DFT results

RPBE gives InVO4 (space group Cmcm) a V/N of 14.7 Å^3/atom. In experiments on it, the volume is 13.53 Å³/atom (diffraction). GGA-PBEsol predicts that Ga3AlP2N2 (space group Pmm2) has a V/N of 15.2 Å^3/atom. WC predicts that tetragonal HgMgSi<sub>2</sub>P<sub>4</sub> (space group I-4, no. 82) has a V/N of 21.1 Å^3/atom. Hartree-Fock gives rhombohedral Zn<sub>3</sub>CdO<sub>4</sub> (space group R3m, no. 160) (ε<sub>biax</sub> = -2.4% in the (11-20) plane) a V/N of 12.9 Å^3/atom. r²SCAN+rVV10 predicts that hexagonal W<sub>3</sub>NaTe<sub>3</sub> (space group P6<sub>3</sub>/m, no. 176) has a V/N of 24.6 Å^3/atom. r²SCAN gives monoclinic Ag<sub>3</sub>Ta<sub>5</sub> (space group C2/m, no. 12) (ε<sub>biax</sub> = +1.6% in the (010) plane) a V/N of 18.1 Å^3/atom. r²SCAN+rVV10 predicts that tetragonal Ba<sub>2</sub>H<sub>2</sub>Po (space group I4/mmm, no. 139) has a V/N of 27.4 Å^3/atom. r²SCAN gives hexagonal PtPdMg<sub>4</sub>Ge<sub>2</sub> (space group P-6m2, no. 187) a V/N of 17.7 Å^3/atom. PET-OMAD-S (machine-learned potential) gives trigonal ZnCdMg<sub>2</sub>S<sub>4</sub> (space group P3m1, no. 156) (P3m1 ordered phase, 30% dissimilar pairs) a V/N of 22.2 Å^3/atom. HSE gives orthorhombic Cu<sub>3</sub>LiH<sub>4</sub> (space group Pmn2<sub>1</sub>, no. 31) a V/N of 8.3 Å^3/atom. GGA-PBEsol predicts that trigonal silver aluminum disulfide (space group P3m1, no. 156) has a V/N of 17.9 Å^3/atom. Experimentally, it has a volume of 18.14 Å³/atom (diffraction). r²SCAN gives Ca2PdZn5 (space group Cmcm) a V/N of 19.3 Å^3/atom. LDA gives tetragonal Li<sub>2</sub>K<sub>2</sub>SeTe (space group P4mm, no. 99) a V/N of 24.9 Å^3/atom. r²SCAN gives monoclinic Ti<sub>4</sub>EuCa<sub>3</sub>O<sub>12</sub> (space group Pm, no. 6) a V/N of 11.3 Å^3/atom. SevenNet-0 (machine-learned potential) gives FeGa2 (space group Fddd) a V/N of 13.4 Å^3/atom. rVV10 predicts that trigonal MoZrTaS<sub>6</sub> (space group P3m1, no. 156) has a V/N of 20.3 Å^3/atom. r²SCAN predicts that orthorhombic CrPd<sub>2</sub>Se<sub>2</sub> (space group Ibam, no. 72) has a V/N of 17.0 Å^3/atom. r²SCAN+D3(BJ) gives anti-ReO3 cuprous nitride a V/N of 13.5 Å^3/atom. In the lab, it shows a volume of 13.87 Å³/atom (diffraction). GGA-PBEsol predicts that trigonal cerium oxytelluride (space group P-3m1, no. 164) has a V/N of 20.2 Å^3/atom. Experimentally, Ce2O2Te (I4/mmm) has a volume of 21.38 Å³/atom (diffraction). r²SCAN+U predicts that NaV4O8 (space group P-1) has a V/N of 11.2 Å^3/atom. r²SCAN predicts that Ca2PtSn2 (space group C2/m) has a V/N of 25.6 Å^3/atom. PET-OMat-S (machine-learned potential) gives stannite-type SnHgCu<sub>2</sub>Te<sub>4</sub> (-1.2% [001] uniaxial strain) a V/N of 31.1 Å^3/atom. GGA-PBEsol predicts that tetragonal Mo<sub>3</sub>Si<sub>4</sub> (space group I4/mmm, no. 139) has a V/N of 13.6 Å^3/atom. MACE-MPA-0 (machine-learned potential) gives tetragonal CrGeAl<sub>2</sub> (space group I4/mmm, no. 139) a V/N of 14.2 Å^3/atom. HSE06+D3(BJ) predicts that trigonal Pt<sub>2</sub>TaS<sub>3</sub>Se<sub>3</sub> (space group P3m1, no. 156) (-2.4% [1-100] uniaxial strain) has a V/N of 18.9 Å^3/atom. vdW-DF2 gives cementite (iron carbide) (space group Pnma, no. 62) a V/N of 10.2 Å^3/atom. In the lab, it shows a volume of 9.67 Å³/atom (120 K, diffraction). MS2 gives tetragonal Nb<sub>2</sub>TiSi<sub>2</sub> (space group P4/mbm, no. 127) a V/N of 15.4 Å^3/atom. HSE predicts that rhombohedral Bi<sub>2</sub>BeK<sub>2</sub>Cs<sub>2</sub> (space group R3m, no. 160) has a V/N of 48.6 Å^3/atom. PET-OMat-S (machine-learned potential) gives hexagonal InCu<sub>2</sub>Pd<sub>3</sub> (space group P-6m2, no. 187) a V/N of 15.6 Å^3/atom. r²SCAN+rVV10 predicts that monoclinic AlCs<sub>3</sub>O<sub>3</sub> (space group P2<sub>1</sub>/c, no. 14) has a V/N of 22.8 Å^3/atom. HSE06+D3 gives cubic tetrafluorosilane (space group I-43m, no. 217) a V/N of 16.0 Å^3/atom. In the lab, it shows a volume of 15.83 Å³/atom (diffraction). r²SCAN predicts that tetragonal SnPt<sub>2</sub>Sr<sub>5</sub> (space group I4/mcm, no. 140) has a V/N of 32.7 Å^3/atom.